{"compound": "tetragonal NaAgIn4Sn", "space_group": "P4/mmm, No. 123", "method": "DFT-PBEsol", "magnetization M [μB/atom]": 0.0}
{"compound": "tetragonal Sr2IrH5", "space_group": "I4mm, No. 107", "method": "DFT-r2SCAN", "magnetization M [μB/atom]": 0.0}
{"compound": "hexagonal YHSe", "space_group": "P-6m2, No. 187", "method": "r²SCAN+D4", "magnetization M [μB/atom]": 0.0}
{"compound": "SrHCl", "space_group": "P4/nmm", "method": "DFT-r2SCAN", "magnetization M [μB/atom]": 0.0}
{"compound": "monoclinic PbBi2F8", "space_group": "C2/m, No. 12", "method": "r²SCAN+rVV10", "magnetization M [μB/atom]": 0.0}
{"compound": "tetragonal Y2Ni2Ga7Ge", "space_group": "I4mm, No. 107", "method": "DFT-r2SCAN", "magnetization M [μB/atom]": 0.0}
{"compound": "triclinic PbOsO3", "space_group": "P-1, No. 2", "method": "DFT-r2SCAN", "magnetization M [μB/atom]": 0.0}
{"compound": "hexagonal YbHF", "space_group": "P-62m, No. 189", "method": "DFT-r2SCAN", "magnetization M [μB/atom]": 0.0}
{"compound": "hexagonal NaMn6Ge6", "space_group": "P6/mmm, No. 191", "method": "DFT-PBE", "magnetization M [μB/atom]": 1.0}
{"compound": "tetragonal YTiSi", "space_group": "P4/nmm, No. 129", "method": "DFT-r2SCAN", "magnetization M [μB/atom]": 0.1}
{"compound": "rhombohedral NaYbO2", "space_group": "R-3m, No. 166", "method": "DFT-r2SCAN", "remark": "the magnetic order is undecided", "magnetization M [μB/atom]": 0.2, "experiment": "saturation moment per atom = 0.34 μB (powder, in a saturating field, 0.47 K, high-field magnetization)"}
{"compound": "monoclinic TbBiNb2O8", "space_group": "P2, No. 3", "method": "DFT-r2SCAN", "remark": "4f moments left out", "magnetization M [μB/atom]": 0.0}